First-principles data

Crystal, Symmetry, Case, Functional, Remark, Result, experiment
pyrochlore lanthanum stannate, -, +0.75% shear strain between [001] and [110], HSE06, -, calculated Eg 4.5 eV, "unstrained La2Sn2O7 (pyrochlore, Fd-3m): band gap = 4.5 eV"
tetragonal CsMgSb, P4/nmm, -, PBEsol, -, ΔEf -0.6 eV/atom, -
tetragonal GdPd2O4, I41/a, "neutral carbon at an interstitial site, 28-atom cell, from the pure elements", HSE06, doubtful: it includes the strain energy of another functional's geometry, formation enthalpy 1.1 eV, -
monoclinic K2Ag2ThS4, C2/m, -, r2SCAN+rVV10 shifted to the HSE06 gap, -, "n(589 nm, E ⊥ ab) 2.34; index of refraction for b-polarized light (589 nm) 2.48; RI at 589 nm (along a) 2.52", -
orthorhombic Ca3Mg2In2, Immm, -, SevenNet-0 (machine-learned potential), -, isotropic shear modulus μ (Hill approximation) 13.64 GPa; Hill-averaged Young's modulus 35.85 GPa; ν_VRH 0.315; longitudinal sound velocity vl (polycrystalline) 3.945 km s⁻¹; aggregate shear-wave velocity VS 2.051 km s⁻¹; Debye temperature (elastic) 222.0 K, -
tetragonal Sc3TiAl4, P4/mmm, -, r2SCAN, -, interband ε2 at 0.5 eV 18; interband ε2 at 0.75 eV 20; interband ε2 at 1 eV 25; interband ε2 at 1.25 eV 27; interband ε2 at 1.5 eV 32; interband ε2 at 2 eV 27, -
Mg14GaSi, P-6m2, -, r2SCAN, -, plasma frequency ωp 5.09 eV; Fermi velocity vF (rms) 7.33 ×10⁵ m/s; product of resistivity and mean free path 14.6 ×10⁻¹⁶ Ω m²; lowest free-carrier plasma energy 4.97 eV; largest intraband plasma frequency 5.33 eV; electrical resistivity times electron mean free path (ρ·λ) for transport along the best axis 13.6 ×10⁻¹⁶ Ω m², -
Rb2Cu2TeS, Pmma, -, HSE06+D3, with spin-orbit coupling, signed distance to the hull of all other phases (positive above) 71 meV atom⁻¹, -
cubic Ba6Bi2ON, Fm-3m, -, r2SCAN+rVV10, -, DOS(EF) 0.34 per eV per atom, -
monoclinic CuGaSTe, Cc, "(0 1 0) face, 12.0 Å film", HSE06, -, surface electron affinity χ 3.5 eV, -
orthorhombic MnFeF5·2H2O, Imma, -, r2SCAN+U, -, magnetization M 0.0 Bohr magnetons per atom, "saturation moment per atom = 0.192 μB (powder, spontaneous moment, low temperature, magnetization)"
Mg4CdZnO6, C2/m, -, CAM-B3LYP, -, calculated Eg (direct) 7.575 eV, -
orthorhombic MnFe, Imma, -, r2SCAN, -, perceptual lightness L* 80; a* coordinate in CIELAB color space 3; color parameter b* 2; C* (CIELAB color) 4, -
SrAu4Sb4, I4/m, -, r2SCAN, -, ΔEf -0.3 eV/atom, -
monoclinic indium tantalate, -, -, "PBEsol, Reuss's bound at 300 K, on the crystal relaxed again in that", -, bulk modulus B0 176 GPa, "bulk modulus = 179 GPa (powder, X-ray diffraction under pressure)"
tetragonal ZrAg2Zn3, P4/mmm, -, r2SCAN, -, ΔEf -0.1 eV/atom, -